Simulation summary

| compound | symmetry | case | functional | remark | result | observed |
|---|---|---|---|---|---|---|
| In₃Al₂N₂P₃ | R3m, No. 160 | uniaxial strain ε = -1.2% along [11̄00] | PET-OMAD-S (machine-learned potential) | - | total energy per atom referenced to zero strain 0.870 meV/atom; uniaxial stress (+ tensile, − compressive) -1.226 GPa | - |
| BaSe3 | P-421m | - | derived from G0W0 from HSE06 | - | G0W0 correction to the HSE06 band gap 0.57 eV | - |
| Ti₂Ta₂Ir | I4/mmm, No. 139 | - | r²SCAN | - | theoretical fundamental gap including spin–orbit effects 0.00 eV | - |
| zinc-blende InP | F-43m | S on P's site next to Zn on In's site | r²SCAN | - | lowest energy found at a separation of 4.9 Å relative to the nearest-neighbor pair (charge state 0) 0.17 eV | - |
| PaPtBe | P6₃/mmc, No. 194 | - | r²SCAN | - | ε_2 at 3 eV excluding the intraband (Drude) term 17; ε_2 at 5 eV excluding the intraband (Drude) term 12 | - |
| ferroelectric orthorhombic hafnium(IV) oxide | - | Sc_Hf-La_Hf | r²SCAN | the host may rearrange around La_Hf–Sc_Hf(0) | metastable acceptor ionization energy (0/-) 0.49 eV | - |
| MgBeGeSiAs₄ | I4̄, No. 82 | in the MnBeGeSiAs₄ lattice | PBEsol | - | theoretical E_g 0.67 eV | - |
| Sr6ScCr(BO3)6 | R-3 | - | HSE06 | - | theoretical lowest direct bandgap 5.44 eV | - |
| Ca₂CdI₆ | C2/m, No. 12 | 2D slab, layer count 2 | HISS | - | theoretical E_g (direct) 4.154 eV | - |
| Cd2GeSiP4 | I-4 | - | PBEsol | - | softest optical mode frequency at q = 0 (negative if unstable) 62.05 cm^-1; average κ_L at room temperature 12.87 W/(m K); κ_L perpendicular to c at room temperature 13.19 W/(m K); c-axis lattice thermal conductivity at room temperature 12.23 W/(m K); isotropic average of the lattice thermal conductivity tensor at room temperature in the absence of isotopic disorder 13.22 W/(m K) | - |
| MgGa₈ | I4/mmm, No. 139 | - | r²SCAN | - | EFG tensor eigenvalue V_zz for Mg 0.10 ×10²¹ V/m²; η_Q(Mg) 0.00; absolute value of eQV_zz/h at the magnesium nucleus 0.473 MHz; position of the highest-frequency peak in the magnesium NQR spectrum 0.142 MHz | - |
| ZrFeRu₄ | F4̄3m, No. 216 | - | PBEsol | - | atomic volume 15.2 Å^3/atom | - |
| HfTaSi₂C₄(112̄0) | P3m1, No. 156 | thickness t = 8.1 Å | r²SCAN | - | mean nearest-neighbour (NN) spacing 1.927 angstrom; distance between the top and bottom atomic planes of the slab 7.237 angstrom; shortest interatomic distance 1.788 angstrom | - |
| Ti₂Co₃Ni | R3̄m, No. 166 | - | r²SCAN + spin-orbit coupling | - | net spin magnetization 0.44 T | - |
| Sc₄Si₃ | I4̄3d, No. 220 | - | r²SCAN | - | R(450 nm) 45 %; R(550 nm) 48 %; R(633 nm) 49 %; R(650 nm) 50 % | - |
| CH₇CuN₉ | C2/c, No. 15 | - | r²SCAN+rVV10 | - | 46 component of the elastic stiffness tensor in Voigt notation 8.5 GPa | - |
| LaPdGa₆ | P4/mmm, No. 123 | - | PBEsol | - | atomic volume 18.6 Å^3/atom | - |
| CuGaCl₄ | P4̄2c, No. 112 | - | r²SCAN | - | formation energy from the elements -1.11 eV per atom | - |
| non-crystalline La<sub>16.3</sub>Sr<sub>14.3</sub>Zr<sub>6.9</sub>Hf<sub>3.3</sub>O<sub>59.2</sub> | - | - | r²SCAN+rVV10 | a learned potential made the glass | specific heat capacity in the harmonic approximation at 100 K 0.186 J/(g K); specific heat capacity in the harmonic approximation at 150 K 0.260 J/(g K); specific heat capacity in the harmonic approximation at 200 K 0.311 J/(g K); specific heat capacity in the harmonic approximation at 250 K 0.345 J/(g K); specific heat capacity in the harmonic approximation at room temperature 0.368 J/(g K); specific heat capacity in the harmonic approximation at 400 K 0.395 J/(g K) | - |
| post-perovskite MgGeO3 | Cmcm | N on O's site, site 8f at 0 0.37 0.56 | r²SCAN with HSE06 band edges | - | acceptor ionization energy (0/-) 2.72 eV; (0/-) thermodynamic transition level below the conduction band edge 2.01 eV | - |
| Bi2O2(SO4) | C2/c | - | r²SCAN | - | d_NN(S–O) 1.48 angstrom; d_NN(Bi–O) 2.24 angstrom | - |
| caesium hexafluorozirconate | P3̄m1, No. 164 | V_F | r²SCAN with HSE06 band edges | - | emission FWHM at room temperature for hole capture in charge state 0 0.75 eV | - |
| MgCd₂S₃ | Cmc2₁, No. 36 | - | HSE06 | - | theoretical lowest direct bandgap 2.94 eV; theoretical fundamental gap including spin–orbit effects 2.92 eV | - |
| CsCo₂Se₂ | I4/mmm, No. 139 | - | r²SCAN | - | maximum local spin magnetic moment μ_spin within a sphere 2.09 μB | ordered moment 0.772 μB (single crystal, for Co, 10 K, single-crystal neutron diffraction) |
| Sr₂Ca₂In₂N | I4₁/amd, No. 141 | - | r²SCAN | - | λ at the reflectance dip 440 nm; reflectance at the dip minimum 42 % | - |
| RhSiSb | P21 | - | r²SCAN+rVV10 | - | atomic volume 19.3 Å^3/atom | - |
| TbAl₄(105) | Imma, No. 74 | - | r²SCAN | - | E_surf 1.23 J/m^2 | - |
| Sc2GeSe | P63/mmc | on the lattice of Sc2GeTe | r²SCAN | - | theoretical E_g 0.00 eV | - |
| Ti₂PdAl | P4/mmm, No. 123 | - | r²SCAN | metallic, and in good metals electrons carry most of the heat | B/G ratio 2.88; longitudinal sound velocity 5.79 km s⁻¹; transverse acoustic velocity 2.82 km s⁻¹; mean acoustic wave velocity 3.17 km s⁻¹; Debye temperature 377 K; κ_ph,min 1.0 W/(m K) | - |
| TiO(SO₄)·H₂O(010) | P2₁2₁2₁, No. 19 | O termination above Ti, O, O, O, OSH₂, O, O, OSH₂, O, O, O, Ti, O, O, Ti, O, O, O and OSH₂ | r²SCAN | - | theoretical E_gap at the surface 2.89 eV | - |
| FeRhI₆ | P3̄1m, No. 162 | - | r²SCAN+U+rVV10 shifted to the HSE06 gap | - | n_o(589 nm) 2.61; index of refraction for c-polarized light (589 nm) 2.78 | - |
| YMn3Ni2 | Cmmm | - | r²SCAN | - | DOS(E_F) 0.62 per eV per atom | - |